Computed values

In experiments on SnO2 (P42/mnm), the volume is 11.91 Å³/atom (diffraction). Within DFT-PBEsol, tetragonal rutile tin(IV) oxide is found to have a cell volume per atom of 12.2 Å³/atom.

Within DFT-PBE, Nb (columbium) (P6/mmm, no. 191) is found to have a magnetic moment of 0.00 μB/atom.

A Ta substitutional on Nb (TaNb) in ScSi₂NbO₈ (I-4m2, no. 119) (on 1 of 4 sublattice sites) was studied in DFT-PBEsol, where its ΔE_sub equals -0.67 eV.

CsBaSb (Pnma, no. 62) was studied in DD-RSH-CAM with spin-orbit coupling, where its calculated band gap equals 2.19 eV.

HgSO₄ (mercury(II) sulfate) (Pmn2₁, no. 31) (temperature: 200) was studied in Boltzmann equation in PET-MAD, on a structure that the potential relaxed and DFT didn't, where its off-diagonal fraction κ_OD/κ_L at 200 K (phonon Boltzmann transport, MLFF) equals 19 %, its proportion of heat-carrying phonon scattering due to 4-phonon interactions at 200 K (Peierls-Boltzmann equation, machine-learning force field) equals 23 % and its phonon MFP at 50% of cumulative κ_L at 200 K from the Boltzmann transport equation with an MLIP equals 4.3 nm.

Within DFT-PBEsol, the (11-20) surface of Ti2Pt2GeSi (R3m) (8.3 Å film) is found to have a surface EA of 4.19 eV.

ZrNbS₆ (Pm, no. 6) was studied in DFT-r2SCAN, where its ρ equals 3.78 g/cm^3, its formation energy with respect to competing phases equals 44 meV atom⁻¹, its atomization energy per atom equals 4.87 eV/atom and its total density of states (TDOS) at E_F equals 0.25 per eV per atom.

Within DFT-r2SCAN, Hf₂TaNiH₄ (P4/mmm, no. 123) is found to have a ρ of 12.38 g/cm^3, a formation energy with respect to competing phases of 148 meV atom⁻¹, an atomization energy per atom of 4.66 eV/atom and a total density of states (TDOS) at E_F of 0.36 per eV per atom.

K₂O (dipotassium monoxide) (P4₂/mnm, no. 136) was studied in r2SCAN with independent particles and HSE06's gap, at long wavelengths, where its long-wavelength birefringence in the independent-particle approximation equals 0.087 and its independent-particle refractive index in the long-wavelength limit equals 1.70.

AlPBr₄Cl₄ (P-4m2, no. 115) was studied in DFT-r2SCAN, where its ρ equals 2.72 g/cm^3, its formation energy with respect to competing phases equals 20 meV atom⁻¹ and its atomization energy per atom equals 2.71 eV/atom.

LiZn₅SiP₉ (Pnma, no. 62) was studied in DFT-r2SCAN, where its cell volume per atom equals 18.3 Å³/atom.

AcF3 (P63/mmc) was studied in r2SCAN+rVV10, where its formation energy from the elements equals -4.61 eV/atom.

Within SevenNet-0+D3(BJ) (machine-learned potential), a neutral As antisite on the Sb site (AsSb) (site 2 of 2) in Ga₃As₂Sb (P3m1, no. 156) (36 atoms per supercell, pure elements as reference) is found to have a formation enthalpy of -0.54 eV.

Within DFT-r2SCAN, HfBe2 (P63/mmc) is found to have a formation energy from the elements of -0.10 eV/atom.

TiOF₂ (titanyl fluoride) (P4/mmm, no. 123) was studied in DFT-HSE06, where its calculated direct gap E_g^dir equals 3.79 eV.

Within DFT-PBEsol, Al3BN2P2 (P-4m2) (remark: doubtful: the gap is so narrow that the bands may be inverted) is found to have a hole effective mass (harmonic mean over directions) of 0.423 m_e.

NbWGe4 (P4/mmm) was studied in DFT-PBEsol, where its calculated band gap equals 0.00 eV.

Within DFT-r2SCAN, Rb₂CaTiO₄ (I-4, no. 82) is found to have a formation energy from the elements of -2.72 eV/atom.

AlBNP (P3m1, no. 156) ((0001) plane strained biaxially by +0.8%) was studied in DFT-PBEsol, where its E_strained − E_unstrained equals 1.883 meV atom⁻¹ and its mean biaxial stress (tension positive) equals 3.373 GPa.

Within DFT-PBE, Si₅B₂S (I-42m, no. 121) is found to have a formation energy from the elements of -0.02 eV/atom.

Within HSE06 with spin-orbit coupling, Ta2I7Br (Cm) is found to have an E_g,dir − E_g (HSE06+SOC) of 0.00 eV and a HSE06 band gap reduction due to spin-orbit coupling of 0.20 eV.

Within phonons at Γ and the response to a field (r2SCAN+rVV10), Ge2TeSe (P63mc) (temperature: 600, bands: hse06, carriers: holes, doping: 19) is found to have a static dielectric constant used in AMSET of 27.1 and an effective polar optical phonon energy ħω_po of 23 meV.

rhombohedral tetraaluminium tricarbide (R-3m, no. 166) (uniaxially strained by +0.8% along [0001]) was studied in DFT (LDA), where its E_strained − E_unstrained equals 0.786 meV atom⁻¹ and its applied uniaxial stress (σ > 0 for tension) equals 2.924 GPa.

In experiments on unstrained TiN (Fm-3m), the volume is 9.49 Å³/atom (diffraction). rock-salt titanium(III) nitride (Fm-3m, no. 225) (uniaxially strained by -2% along [111]) was studied in DFT-r2SCAN, where its cell volume per atom equals 9.4 Å³/atom.

RbCdSb (Pnma) was studied in HSE06+D3, where its magnetic moment equals 0.00 μB/atom.

calcite (calcium carbonate) was studied in DFT-r2SCAN, where its calculated band gap equals 5.72 eV.

Within PBE+U, K2MgCrF6 (P4/mmm) is found to have a ρ of 3.09 g/cm^3.

Experiment gives unstrained GaAs (zincblende, F-43m) a = 5.653 Å (table headed low temperature) and a density of 5.316 g/cm³ (300 K). Within DFT-PBEsol, zinc-blende gallium monoarsenide ((111) plane strained biaxially by -1.5%) is found to have an a-axis lattice constant of 5.619 Å, a ρ of 5.416 g/cm^3, a mean nearest-neighbour (NN) spacing of 2.428 Å, a shortest Ga nearest-neighbour distance of 2.428 Å, a longest Ga–X distance (X = first-shell neighbor) of 2.448 Å and a strain component in the direction normal to (111) of 0.651 %.

As measured, SiC (F-43m) has an electron mass of 0.32 m_e (3C, conductivity). Within GLLB-SC, 3C-carborundum is found to have an electron effective mass of 0.30 m_e.

Li3VO4 (Pmn21) was studied in DFT-r2SCAN, where its magnetic moment equals 0.00 μB/atom.

Within DFT-r2SCAN, Si₂B₂O₇ (C2, no. 5) is found to have a ρ of 2.62 g/cm^3, a formation energy with respect to competing phases of 23 meV atom⁻¹ and an atomization energy per atom of 6.56 eV/atom.

LiIrSn₄ (I4/mcm, no. 140) was studied in DFT-PBE, where its magnetic moment equals 0.00 μB/atom.